Compound  Symmetry  Case  Theory  Remark  Result  measured
HfPdCuAl  F-43m  -  r2SCAN meta-GGA  metallic, and in good metals electrons carry most of the heat  Pugh ratio (K/G) 3.78; longitudinal elastic wave velocity (vl) 4.64 km s⁻¹; shear-wave speed cs 2.05 km s⁻¹; average acoustic velocity 2.31 km s⁻¹; TD 276 K; minimum lattice thermal conductivity 0.78 W m⁻¹ K⁻¹  -
NiMgSb  Pnma, orthorhombic  -  r2SCAN meta-GGA  -  shortest Ni–Sb bond length 2.55 Å; shortest Mg–Ni bond length 2.63 Å  -
PdSnTe4  P21/c  -  HSE06 hybrid DFT  -  theoretical energy gap 0.00 eV  -
BiAgO₃  C2/m, monoclinic  -  r2SCAN meta-GGA  -  DOS(EF) (with SOC) 0.08 per eV per atom  -
CrSc₆O₁₂  R3̄, rhombohedral  -  r²SCAN + SOC  -  spin-orbit-induced spin splitting in the valence band 0.00 meV; spin-splitting parameter α of the valence band 0.00 eV Å; spin-orbit-induced spin splitting in the conduction band 0.00 meV; linear spin-splitting coefficient of the conduction band 0.00 eV Å  -
V₄SiSb₂(101) surface  I4/mcm, tetragonal  4.2 Å film  PBEsol+DMFT  -  theoretical energy gap 0.00 eV  -
Cd₂Pb₃Se₅  R3̄m, rhombohedral  -  HSE06 hybrid DFT  -  formation enthalpy -0.60 eV per atom  -
cubic Sc₂O₃  Ia3̄, cubic  point defect H_O  DD-RSH-CAM  -  (1+/0) level relative to the valence band maximum 6.09 eV; (1+/0) level's depth below the conduction band minimum 1.20 eV; (0/1-) level relative to the valence band maximum 6.42 eV; (0/1-) level's depth below the conduction band minimum 0.86 eV  -
Zn₄NiLa₅  P4/mmm, tetragonal  -  r2SCAN meta-GGA  -  ε′(633 nm) -3.4; imaginary part of the dielectric function at 633 nm 21  -
Fe₂La₃Si₄  C2/m, monoclinic  -  r2SCAN meta-GGA  -  TMF 532 K; Weiss temperature -596 K; total magnon bandwidth W_mag 117 meV  -
B1 CaO  -  -  r²SCAN with HSE06 band edges  only lower bounds  p-type pinning energy E_pin(p) − E_VBM -0.10 eV; n-type pinning energy below the conduction band minimum -0.37 eV  -
Bi₃SbO₂Te₄  Cm, monoclinic  -  GGA-PBEsol  -  softest optical mode frequency at q = 0 (negative if unstable) 30.71 1/cm  -
MgBaO₂  P4/mmm, tetragonal  -  GGA-PBEsol  doubtful: the gap is so narrow that the bands may be crossed or inverted  theoretical energy gap 0.08 eV  -
Al₄SiC₄  P6₃mc, hexagonal  point defect Si_Al, site 2a at 0 0 0, in the growth that favours it most  r²SCAN with HSE06 band edges  further charges may be stable  E_f(q = +1, EF = E_VBM) -1.32 eV; E_f(q = 0, EF = E_VBM) 0.59 eV  -
Rh₄TaMg₃(001) surface  Pmmm, orthorhombic  outermost layer MgRh, subsurface Mg  r2SCAN meta-GGA  -  WF 4.24 eV  -
spinel-type K₂HgC₄N₄  -  -  revPBE  -  volume per atom 26.8 Å3/atom  volume = 23.61 Å³/atom (diffraction)